| compound | symmetry | system | theory | remark | result | expt. |
|---|---|---|---|---|---|---|
| tetragonal YRhBC | P4/nmm | - | r²SCAN | - | absolute value of the nuclear quadrupole coupling constant of boron 1.86 MHz; highest B NQR frequency 0.929 MHz; principal component of the electric field gradient at the carbon site -2.71 ×10²¹ V/m²; C quadrupolar asymmetry parameter ηQ 0.00 | - |
| monoclinic Ba2HfF8 | Cm | - | r²SCAN shifted to the HSE06 gap | - | refractive index extrapolated to infinite wavelength 1.55; high-frequency dielectric constant 2.39; refractive index n (λ = 589 nm) 1.56; Δn(λ → ∞) 0.003; birefringence value (Δn) at λ = 589 nm 0.004; Abbe number Vd 95 | - |
| MnPt2Ga2 | Pmmn | - | r²SCAN | - | magnetization 0.61 T; degree of spin polarisation at the Fermi energy 11 % | - |
| tetragonal AgCuAl2Te4 | I-42m | - | r²SCAN+rVV10 | - | E(VB) − E(VB−1) 0.00 eV | - |
| monoclinic Y4GePSe2 | P2/m | - | r²SCAN | metallic, and in good metals electrons carry most of the heat | K/G 1.47; longitudinal speed of sound 5.34 km s⁻¹; shear-wave speed cs 3.19 km s⁻¹; average sound velocity 3.53 km s⁻¹; T_Debye 363 K; lower limit of lattice thermal conductivity 0.78 W/(m K) | - |
| orthorhombic ordered AgTe0.5S0.5 | Cmc2_1 | - | r²SCAN with spin–orbit coupling | The undoped crystal's own electrons and holes change the coefficient by 10 μV/K or more up to 10²⁰ per cm³ at 300 K, up to 10²⁰ at 600 K and up to 10²¹ at 900 K, and the second set's often at heavier doping and lower temperature too. Those values, of which some even have their sign reversed, hang on the overlap, and on giving electrons and holes the same relaxation time. r2SCAN can close a real gap. HSE06 gives these bands no gap | thermoelectric power of the undoped crystal parallel to the a axis at 300 K -2 μV/K; thermoelectric power of the undoped crystal parallel to the a axis at 600 K -1 μV/K; thermoelectric power of the undoped crystal parallel to the a axis at 900 K 2 μV/K; intrinsic Sbb(300 K) -18 μV/K; intrinsic Sbb(600 K) -32 μV/K; intrinsic Sbb(900 K) -41 μV/K | - |
| monoclinic Ca3B2S6 | C2/c | free carriers (electrons) | HSE06 with spin–orbit coupling | - | thermoelectric power at 900 K and a carrier density of 1e+18 cm⁻³ -753 μV/K; thermoelectric power at 900 K and a carrier density of 1e+19 cm⁻³ -554 μV/K; thermoelectric power at 900 K and a carrier density of 1e+20 cm⁻³ -356 μV/K; thermoelectric power at 900 K and a carrier density of 1e+21 cm⁻³ -161 μV/K | - |
| orthorhombic V2Cu | Fmmm | - | MACE-MPA-0 (machine-learned potential) | - | average volume per atom 12.8 Å³ per atom | - |
| glassy SiC (atomic ratio Si:C = 15:85, ρ = 2.106 g/cm³) | - | - | r²SCAN+rVV10 | a learned potential made the glass | harmonic cV at 100 K 0.181 kJ/(kg K); harmonic cV at 150 K 0.342 kJ/(kg K); harmonic cV at 200 K 0.503 kJ/(kg K); harmonic cV at 250 K 0.652 kJ/(kg K); harmonic cV at 300 K 0.785 kJ/(kg K); harmonic cV at 400 K 1.01 kJ/(kg K) | - |
| orthorhombic YBi2RuO8 | Cmmm | - | r²SCAN | - | principal component of the electric field gradient at the ruthenium site 2.44 ×10²¹ V/m²; Ru quadrupolar asymmetry parameter ηQ 0.99; absolute value of the nuclear quadrupole coupling constant of ruthenium 27.1 MHz; highest Ru NQR frequency 7.19 MHz | - |
| monoclinic ScNb2O6 | P2_1/c | - | r²SCAN | - | mass density 5.08 g/cm³; E_hull (compound itself excluded from the hull) 45 meV atom⁻¹; cohesive energy (E_coh) 6.88 eV/atom; total DOS at the Fermi energy 0.33 per eV per atom | - |
| tetragonal Pt12AgSb3 | P4/mmm | - | r²SCAN | - | N(EF) 0.39 per eV per atom | - |
| monoclinic Pb3SnSe2Te2 | Cm | (010) face, t_film = 8.8 Å | PET-OMat-S (machine-learned potential) | - | surface energy σ 0.19 J/m² | - |
| rhombohedral Y8As3PTe3 | R-3m | - | r²SCAN+rVV10 | - | total DOS at the Fermi energy calculated with SOC 0.45 per eV per atom | - |
| monoclinic Ca3Th2HfAs6 | C2/m | - | r²SCAN+rVV10 | - | absolute value of the nuclear quadrupole coupling constant of hafnium 57.6 MHz; highest Hf NQR frequency 12.0 MHz | - |
| orthorhombic RbPdH2 | Cmcm | - | r²SCAN | - | Pd–H nearest-neighbor distance 1.74 angstrom; Rb–H nearest-neighbor distance 2.99 angstrom | - |
| In6C3N2 | R-3m | - | MACE-MPA-0 (machine-learned potential) | - | VRH shear modulus G 36.21 GPa; Hill Young's modulus EH 95.93 GPa; second-order elastic constant C11 162.5 GPa; second-order elastic constant C12 74.61 GPa; second-order elastic constant C13 56.70 GPa; second-order elastic constant C33 129.5 GPa | - |
| BaNbVO6 | P3 | - | r²SCAN | - | powder SHG coefficient 4.77 pm/V; max. d_SHG (all polarizations parallel) 7.18 pm/V; Miller's delta 0.138 pm/V | - |
| Ni4B3/AlN (0001) contact | - | - | r²SCAN with HSE06 band edges | this method failed its lab check | n-type barrier height 3.01 eV; p-type barrier height 2.59 eV | - |
| Cu14AuGa | Amm2 | - | r²SCAN | - | mean Bader effective charge QB of Cu 0.02 e; mean Bader effective charge QB of Au -0.68 e; mean Bader effective charge QB of Ga 0.39 e | - |
| monoclinic NaCo(SO4)F·2H2O | P2_1/m | - | r²SCAN+U | - | average volume per atom 9.7 Å³ per atom | volume 9.90 Å³/atom (298 K, diffraction) |
| orthorhombic ZrCoSi | Pnma | - | r²SCAN | - | log-log slope of magnetic moment versus volume 3.86; bulk modulus of elasticity 164 GPa | - |
| rhombohedral Pd3Ge4 | R-3m | - | PBEsol | - | calculated band gap Eg 0.00 eV | - |
| cubic AgPd2S4 | Fd-3m | - | r²SCAN | - | reflectivity (450 nm) 47 %; reflectivity (550 nm) 51 %; reflectivity (633 nm) 46 %; reflectivity (650 nm) 45 % | - |